| crystal | space group | experiment | method | remark | result |
|---|---|---|---|---|---|
| Li2B4O7 | I41cd | optical gap = 7.3 eV (absorption edge) | r2SCAN | - | theoretical least direct gap 6.65 eV |
| ScAlCO | P63mc, #186 | - | HSE06 | - | theoretical least direct gap 3.45 eV; theoretical band gap with spin-orbit coupling 2.16 eV |
| SrAsH | R3m, #160 | - | r2SCAN | - | theoretical least direct gap 2.00 eV |
| C9H13N4NdO9 | P-1 | - | r²SCAN+rVV10 | 4f levels left out | theoretical least direct gap 3.36 eV |
| LiAgMnI4 | I-4 | - | HSE06 | - | theoretical least direct gap 3.81 eV; theoretical band gap with spin-orbit coupling 3.54 eV |
| NiSeO2 | P1, #1 | - | HSE06 | - | theoretical least direct gap 2.40 eV |
| AgZnF5 | P-1, #2 | - | HSE06 | - | theoretical least direct gap 2.23 eV; theoretical band gap with spin-orbit coupling 2.11 eV |
| ordered Ba0.5Sr0.5CuSF | P4mm, #99 | - | HSE06 | - | theoretical least direct gap 2.90 eV; theoretical band gap with spin-orbit coupling 2.89 eV |
| Hf2ON2 | P1 | - | r2SCAN | - | theoretical least direct gap 2.45 eV; theoretical band gap with spin-orbit coupling 2.42 eV |
| CsPb2MoF8 | P-1, #2 | - | HSE06 | - | theoretical least direct gap 3.33 eV |
| HgCl | I4/mmm | - | HSEsol | - | theoretical least direct gap 4.14 eV |
| chalcopyrite AgAlSe2 | I-42d | band gap = 2.7 eV (powder, diffuse reflectance) | HSE06 | - | theoretical least direct gap 2.34 eV |
| TlAc3O6 | R-3, #148 | - | HSE06 | - | theoretical least direct gap 3.18 eV; theoretical band gap with spin-orbit coupling 3.00 eV |
| C18H10Ca2CuO14 | P-1, #2 | - | HSE06 | - | theoretical least direct gap 3.58 eV |
| InOF | Fddd, #70 | - | HSE06 | - | theoretical least direct gap 3.11 eV |
| pseudobrookite-type Ga2TiO5 | - | - | r²SCANh | - | theoretical least direct gap 4.45 eV; theoretical band gap with spin-orbit coupling 4.36 eV; density 5.05 g/cm³; energy above competing phases 43 meV/atom |